Q: What does DFT-PBEsol give for cadmium diphosphide (CdP₂) (I4₁22)?
A: The lowest optical phonon frequency at Γ (imaginary shown as negative) is 60.57 cm^-1, the coefficient of linear expansion at 300 K averaged over the three principal axes is 7.350 ppm/°C, the Grüneisen parameter at 300 K is 0.696, the isobaric heat capacity at 300 K is 66.39 J/(mol K) and the entropy at 298.15 K is 91.38 J/(mol K).
Experiment gives CdP2 (P43212) a heat capacity of 68.19 J/(mol K) (300 K).

Task: estimate the DFT-r2SCAN result for Cr1 Pd2 Se4 (P4₁22).
Answer: ΔE_hull 43 meV/atom, E_coh 3.61 eV per atom, electronic density of states at the Fermi level N(E_F) 0.38 per eV per atom, γ_band 6.23 mJ/(mol K²) and mass density 6.64 g/cm3

Q: What does DFT-r2SCAN give for Ba1 In2 Rh1 (Cmcm)?
A: The ΔE_hull is 0.0 meV/atom, the E_coh is 3.66 eV per atom, the electronic density of states at the Fermi level N(E_F) is 0.45 per eV per atom, the γ_band is 4.24 mJ/(mol K²) and the mass density is 7.45 g/cm3.

Task: estimate the DFT-r2SCAN result for Ta2MnRu3 (P4/mmm).
Answer: ΔE_hull 0.0 meV/atom, E_coh 6.77 eV per atom, electronic density of states at the Fermi level N(E_F) 0.31 per eV per atom, γ_band 4.32 mJ/(mol K²), mass density 13.05 g/cm3 and ΔH_f (incl. SOC) -0.435 eV per atom

Q: What does PBEsol+DMFT give for mu-Ta₆Fe₇?
A: The γ is 100.01 mJ/(mol K²).

Q: What does PBEsol+DMFT give for Al4 Fe5 Si1 (P4/mmm)?
A: The γ is 45.91 mJ/(mol K²).

Q: What does PBEsol+DMFT give for Ba6 C8 Co1 Fe1 (P-1)?
A: The γ is 61.06 mJ/(mol K²).

Q: What does PBEsol+DMFT give for Cr1 N2 W1 (Pmm2)?
A: The γ is 11.684 mJ/(mol K²).

Q: What does DFT-r2SCAN give for Cd1 La2 Rh2 (P4/mbm)?
A: The ΔE_hull is 51 meV/atom, the E_coh is 4.63 eV per atom, the electronic density of states at the Fermi level N(E_F) is 0.66 per eV per atom, the γ_band is 7.80 mJ/(mol K²) and the mass density is 8.49 g/cm3.

Q: What does DFT-r2SCAN give for Co1 Cu1 Mn4 S8 (F-43m)?
A: The ΔE_hull is 5 meV/atom, the E_coh is 4.04 eV per atom, the electronic density of states at the Fermi level N(E_F) is 0.31 per eV per atom, the γ_band is 10.4 mJ/(mol K²) and the mass density is 4.10 g/cm3.

Task: estimate the DFT-r2SCAN result for Sc4 Sr1 (I4/mmm).
Answer: ΔE_hull 170 meV/atom, E_coh 3.41 eV per atom, electronic density of states at the Fermi level N(E_F) 0.47 per eV per atom, γ_band 5.55 mJ/(mol K²) and mass density 3.00 g/cm3

Task: estimate the DFT-r2SCAN result for YGaAl (Pnma).
Answer: ΔE_hull 28 meV/atom, E_coh 4.17 eV per atom, electronic density of states at the Fermi level N(E_F) 0.56 per eV per atom, γ_band 3.93 mJ/(mol K²) and mass density 5.02 g/cm3

Task: estimate the r2SCAN+rVV10 result for As2 Be1 K2 Rb2 (R-3m).
Answer: phonon contribution to the entropy (T = 50 K) 63.7 J/(mol K), phonon contribution to the entropy (T = 100 K) 142.8 J/(mol K), phonon contribution to the entropy (T = 200 K) 243.6 J/(mol K), phonon contribution to the entropy (T = 298 K) 307.3 J/(mol K), phonon contribution to the entropy (T = 600 K) 424.9 J/(mol K) and phonon contribution to the entropy (T = 1000 K) 513.1 J/(mol K)

Task: estimate the DFT-r2SCAN result for IrAl3 (Cmcm).
Answer: ΔE_hull 69 meV/atom, E_coh 5.15 eV per atom, electronic density of states at the Fermi level N(E_F) 0.19 per eV per atom, γ_band 1.84 mJ/(mol K²), mass density 7.60 g/cm3 and ΔH_f (incl. SOC) -0.660 eV per atom

Q: What does r2SCAN+rVV10 give for Bi5 Ca2 Sn1 (Imm2)?
A: The ΔE_hull is 79 meV/atom, the E_coh is 2.98 eV per atom, the electronic density of states at the Fermi level N(E_F) is 0.49 per eV per atom, the γ_band is 9.12 mJ/(mol K²), the mass density is 8.65 g/cm3 and the ΔH_f (incl. SOC) is -0.402 eV per atom.

Task: estimate the PBEsol+DMFT result for Zr2Ti2PbAs (I4mm).
Answer: γ 14.232 mJ/(mol K²)

Task: estimate the DFT-r2SCAN result for N10 Si7 Sr1 (Pc).
Answer: isochoric heat capacity C_V at T = 50 K 27 J/(mol K), isochoric heat capacity C_V at T = 100 K 74 J/(mol K), isochoric heat capacity C_V at T = 200 K 173 J/(mol K), isochoric heat capacity C_V at T = 298 K 252 J/(mol K), isochoric heat capacity C_V at T = 600 K 373 J/(mol K) and isochoric heat capacity C_V at T = 1000 K 418 J/(mol K)

Q: What does DFT-PBEsol give for CaAg2S2 (P-3m1)?
A: The entropy at 298.15 K is 189.50 J/(mol K).

Q: What does DFT-r2SCAN give for Cu5Au3Zn3 (Cm)?
A: The ΔE_hull is 67 meV/atom, the E_coh is 3.17 eV per atom, the electronic density of states at the Fermi level N(E_F) is 0.27 per eV per atom, the γ_band is 6.9 mJ/(mol K²), the mass density is 11.74 g/cm3 and the ΔH_f (incl. SOC) is -0.075 eV per atom.

Q: What does r2SCAN+U give for Ca4FeO5 (C2/m)?
A: The phonon contribution to the entropy (T = 50 K) is 7 J/(mol K), the phonon contribution to the entropy (T = 100 K) is 40 J/(mol K), the phonon contribution to the entropy (T = 200 K) is 131 J/(mol K), the phonon contribution to the entropy (T = 298 K) is 208 J/(mol K), the phonon contribution to the entropy (T = 600 K) is 366 J/(mol K) and the phonon contribution to the entropy (T = 1000 K) is 490 J/(mol K).

Q: What does DFT-r2SCAN give for BaAlSi (P-6m2)?
A: The ΔE_hull is 0.0 meV/atom, the E_coh is 3.90 eV per atom, the electronic density of states at the Fermi level N(E_F) is 0.46 per eV per atom, the γ_band is 3.27 mJ/(mol K²) and the mass density is 3.82 g/cm3.

Q: What does r2SCAN, harmonic, at constant volume give for ditungsten pentoxide (W₂O₅) (Cmmm)?
A: The constant-volume heat capacity at 298 K (r2SCAN, harmonic approximation) is 128.1 J/(mol K).

Q: What does PBEsol+DMFT give for Cu3 Ni4 (I4/mmm) (+1.5% biaxial strain in the (001) plane, other dimensions held)?
A: The γ is 68.908 mJ/(mol K²).

Task: estimate the DFT-PBEsol result for ordered Mg₀.₂₅Cd₀.₇₅Se (P-43m).
Answer: lowest optical phonon frequency at Γ (imaginary shown as negative) 38.41 cm^-1, coefficient of linear expansion at 300 K averaged over the three principal axes 3.902 ppm/°C, Grüneisen parameter at 300 K 0.418, isobaric heat capacity at 300 K 47.68 J/(mol K) and entropy at 298.15 K 81.22 J/(mol K)

Task: estimate the DFT-r2SCAN result for Au1 Nb6 V1 (Cmmm).
Answer: ΔE_hull 63 meV/atom, E_coh 5.86 eV per atom, electronic density of states at the Fermi level N(E_F) 0.90 per eV per atom, γ_band 16.88 mJ/(mol K²), mass density 9.67 g/cm3 and ΔH_f (incl. SOC) -0.040 eV per atom

Task: estimate the DFT-r2SCAN result for Au1 Ba5 Rh1 (C2/c).
Answer: ΔE_hull 70 meV/atom, E_coh 3.03 eV per atom, electronic density of states at the Fermi level N(E_F) 0.53 per eV per atom, γ_band 8.82 mJ/(mol K²), mass density 4.78 g/cm3 and ΔH_f (incl. SOC) -0.301 eV per atom

Task: estimate the r2SCAN+rVV10 result for Ru1 Sb6 Zn1 (C2/m).
Answer: ΔE_hull 95 meV/atom, E_coh 3.18 eV per atom, electronic density of states at the Fermi level N(E_F) 0.47 per eV per atom, γ_band 8.80 mJ/(mol K²), mass density 7.07 g/cm3 and ΔH_f (incl. SOC) -0.038 eV per atom

Q: What does DFT-r2SCAN give for Ga1 Ti6 Zn5 (Cmmm)?
A: The ΔE_hull is 51 meV/atom, the E_coh is 3.46 eV per atom, the electronic density of states at the Fermi level N(E_F) is 0.62 per eV per atom, the γ_band is 17.4 mJ/(mol K²) and the mass density is 6.20 g/cm3.

Task: estimate the PET-MAD, harmonic, on a structure that the potential relaxed and DFT didn't result for Cu2 F1 O2 Rh1 (P2₁/m).
Answer: upper edge divided by lower edge of the lowest-frequency gap in the phonon spectrum computed with a machine-learning force field (1 without a gap) 1.09, zero-point energy from a machine-learned potential 60.9 meV/atom and vibrational entropy at 298 K by a learned potential 135.6 J/(mol K)

Q: What does PBEsol+DMFT give for Mn1 Sb2 Sc3 Zr3 (P-62m) (at 3 GPa)?
A: The γ is 36.198 mJ/(mol K²).

Task: estimate the PBEsol+DMFT result for C2 Hf1 N2 V3 (P3m1).
Answer: γ 22.344 mJ/(mol K²)

Q: What does DFT-r2SCAN give for In1 Pd8 Sn2 (C2/m)?
A: The ΔE_hull is 54 meV/atom, the E_coh is 4.26 eV per atom, the electronic density of states at the Fermi level N(E_F) is 0.43 per eV per atom, the γ_band is 11.2 mJ/(mol K²), the mass density is 11.08 g/cm3 and the ΔH_f (incl. SOC) is -0.459 eV per atom.